With r2SCAN meta-GGA, we obtain for Zr<sub>2</sub>Ni<sub>2</sub>Sn in P4<sub>2</sub>/mnm a Zr phonon band center of 154 cm⁻¹, a Ni phonon band center of 168 cm⁻¹ and a Sn phonon band center of 127 cm⁻¹.

Calculations on (C4H4N2)(C4H4O4) in P-1 with r²SCAN+rVV10 yield an E_above_hull of 248 meV atom⁻¹, a cohesive energy E<sub>c</sub> of 4.98 eV per atom and a calculated density of 1.62 g/cm³.

With r²SCAN + SOC, we obtain for YCrIrO<sub>6</sub> in P-31c a magnetocrystalline anisotropy constant of 14.3 MJ/m³ and an anisotropy energy E<sub>ani</sub> of 4.9 meV per magnetic atom.

With r2SCAN meta-GGA, we obtain for FeAsP in P2<sub>1</sub>/c a vibrational Helmholtz free energy at 50 K of 52 meV atom⁻¹, a vibrational Helmholtz free energy at 100 K of 51 meV atom⁻¹, a vibrational Helmholtz free energy at 200 K of 42 meV atom⁻¹, a vibrational Helmholtz free energy at 298 K of 25 meV atom⁻¹, a vibrational Helmholtz free energy at 600 K of -68 meV atom⁻¹ and a vibrational Helmholtz free energy at 1000 K of -249 meV atom⁻¹.

With r2SCAN meta-GGA, we obtain for SrBi<sub>2</sub>O<sub>6</sub> in P-31m (+4.5% biaxial strain in the (10-10) plane, other dimensions held) a calculated E<sub>gap</sub> of 1.42 eV. Experiment gives unstrained SrBi2O6 (P-31m) an optical gap of 2.0 eV (diffuse reflectance).

Calculations on VO<sub>2</sub> in C2/m (at 300 K) with r²SCAN+U yield a phonon thermal conductivity (κ<sub>ph</sub>) of 20 W/m-K, an isotopically pure κ<sub>ph</sub> of 20 W/m-K, a κ<sub>lat</sub> (grain size 100 nm) of 13 W/m-K, a lattice contribution to the thermal diffusivity of 7.4 mm²/s, a C<sub>V</sub> of 2.71 MJ/(m³ K) and a heat-capacity-weighted anharmonic linewidth (% of frequency) of 1.5. Experimentally, VO2 (P21/c) has a thermal conductivity of 3.5 W/(m K) (polycrystal, 99% dense, 295 K, laser flash).

Calculations on ScMg<sub>8</sub>Pt<sub>6</sub> in R-3 with r2SCAN meta-GGA yield an unscreened plasma energy of the conduction electrons of 4.20 eV, a plasmonic figure of merit −ε′/ε″ at 633 nm of 0.34, a solar-weighted absorptance of an optically thick sample of 36 %, a T<sub>vis</sub> of a 10 nm film of 31 %, a hyperbolic bandwidth of 0.00 eV and an avg. Im ε<sub>inter</sub> for λ from 800 to 2500 nm of 37.

With r²SCAN with HSE06 band edges, we obtain for In substituting for Dy in cubic dysprosium oxide (Wyckoff 8a (0, 0, 0), at the chemical potential limit that most favors the defect) a defect formation energy at the valence band maximum (q = 0) of 0.30 eV, a defect formation energy at the valence band maximum (q = -1) of 5.39 eV and a defect formation energy at the valence band maximum (q = -2) of 9.78 eV.